r2SCAN meta-GGA predicts that ZrCo6Si4 (P-6m2) has a bulk modulus B_0 of 210 GPa.

r2SCAN meta-GGA predicts that BaZnAsF (P4/nmm) has a bulk modulus B_0 of 55 GPa. When BaZnAsF (P4/nmm) is measured, the bulk modulus is 56 GPa (powder, synchrotron XRD in a diamond anvil cell to 17.5 GPa).

r2SCAN+U predicts that FeMgSiO4 olivine has a bulk modulus B_0 of 135 GPa.

GGA-PBEsol gives AlGa4InSb6 (P3m1) a bulk modulus B_0 of 49 GPa.

PET-MAD-S 1.6 (machine-learned potential) predicts that InAlPdBa (R3m) has a bulk modulus B_0 of 52 GPa.

r2SCAN meta-GGA gives Pt3PdFe2 (Fddd) a bulk modulus B_0 of 219 GPa.

GGA-PBEsol predicts that CrTi4N5 (I4/mmm) (remark: not the ground state) has a bulk modulus B_0 of 296 GPa.

r2SCAN meta-GGA gives Be5Au (F-43m) a bulk modulus B_0 of 145 GPa.

r2SCAN meta-GGA gives AlMn5Cr4 (P4/mmm) a bulk modulus B_0 of 84 GPa.

r2SCAN+U gives Fe4BaO7 (P63/m) a bulk modulus B_0 of 134 GPa.

r2SCAN+rVV10 predicts that C14H20N2O (P-1) has a bulk modulus B_0 of 13 GPa.

PET-MAD-S 1.6 (machine-learned potential) predicts that ordered Sc0.6In0.4N (C2/m) has a bulk modulus B_0 of 198 GPa.

r2SCAN meta-GGA gives Al2Th3C2 (I4/mmm) a bulk modulus B_0 of 102 GPa.

r2SCAN meta-GGA predicts that MoMn2P12 (C2/c) has a bulk modulus B_0 of 149 GPa.

GGA-PBEsol predicts that Ti2HfScSb2 (I4mm) has a bulk modulus B_0 of 115 GPa.

r2SCAN meta-GGA predicts that Sr3Ni3Si7 (Amm2) has a bulk modulus B_0 of 92 GPa.